Calculated properties

ordered ZnS0.5Se0.5 (P3m1) | SevenNet-0 (machine-learned potential) | volume 21.9 Å³/atom
3C-elemental silver, at p = 6 GPa | EAM (force field) | volume 16.3 Å³/atom; vs experiment: Ag (Fm-3m) at ambient pressure: volume 16.87 Å³/atom (diffraction)
ST12 silicon | DFT-PBEsol | volume 17.8 Å³/atom; vs experiment: Si (Fd-3m): volume 20.02 Å³/atom (298 K, diffraction)
Sn2BeTa6 (P-62m) | DFT (r2SCAN) | volume 17.9 Å³/atom
BaSeS2 (P-421m) | DFT (r2SCAN) | volume 26.1 Å³/atom
Y2MgSe4 (P2/m) | r2SCAN+rVV10 | volume 25.7 Å³/atom
Na2SbBr4 (I4/mmm) | r2SCAN+rVV10 | volume 29.5 Å³/atom
LaScInN3 (I4mm) | PET-MAD-S 1.6 (machine-learned potential) | volume 14.5 Å³/atom
hexagonal molybdenum phosphide, -0.5% [11-20] uniaxial strain | DFT-PBEsol | volume 14.1 Å³/atom; vs experiment: unstrained MoP (P-6m2): volume 14.35 Å³/atom (diffraction)
rock-salt niobium monocarbide, (001) biaxial strain, ε = +2% | DFT-PBEsol | volume 11.4 Å³/atom; vs experiment: unstrained NbC (Fm-3m): volume 11.16 Å³/atom (diffraction)
Au2RhSc3 (P-3m1) | DFT-PBEsol | volume 18.1 Å³/atom
HgCs4TeF4 (P3m1) | DFT (r2SCAN) | volume 29.4 Å³/atom
Zr2NbIn (P4/mmm) | r2SCAN+rVV10 | volume 20.8 Å³/atom
Ba(N3)2 (C2/m) | DFT (r2SCAN) | volume 17.8 Å³/atom
Al5NaGe (Amm2) | r2SCAN+rVV10 | volume 18.8 Å³/atom
SnGa2InZn (I4mm) | DFT (r2SCAN) | volume 22.1 Å³/atom